At the r2SCAN shifted to the HSE06 gap level, Rb2NaAl3F12 (space group R-3m) shows a photon energy at which the direct absorption coefficient reaches 1 μm⁻¹ of 9.42 eV, a calculated E_onset − E_g of 0.29 eV, a photon energy at which the direct absorption coefficient reaches 10 μm⁻¹ of 10.47 eV, a linear absorption coefficient (direct transitions, 589 nm) of 0.00 per μm and a η_max of an ideal 0.5 μm thick solar cell (direct transitions only) of 0.0 %.
According to GGA-PBEsol, the Co-Pt-Ni-Al compound Co2Pt2NiAl (space group P4mm) has a softest optical mode frequency at q = 0 (negative if unstable) of 81.45 cm^-1.
At the HSE level, La6Se5S (space group C2/m) shows a calculated E_g of 0.00 eV.
According to r2SCAN+U, BaDy2CuO5 (space group Pnma) has an a-axis length of 12.157 Å, a unit-cell parameter b of 5.659 Å and a c of 7.138 Å. As measured, it has a = 12.248, b = 5.66, c = 7.173 Å (diffraction, on the paper's own axes).
According to r2SCAN+U, the potassium calcium plutonium chloride KCaPuCl6 (space group P-31c) has an on-site magnetic moment m_Pu of 4.72 μ_B.
At the HSE06 with spin–orbit coupling level, the calcium scandium telluride CaSc2Te4 (space group P2/m) shows a n_i(300 K) of 1.9e+14 cm⁻³, a n_i(600 K) of 1.2e+17 cm⁻³ and a n_i(900 K) of 1.6e+18 cm⁻³.
At the r2SCAN with HSE06 band edges level, a Sn3Re gate on a-ZrO2 (remark: a learned potential made the glass; doubtful) shows a p-type SBH of 3.614 eV.
At the r²SCAN level, Au2InAlTe4 (space group I222) shows a bulk modulus of 15 GPa.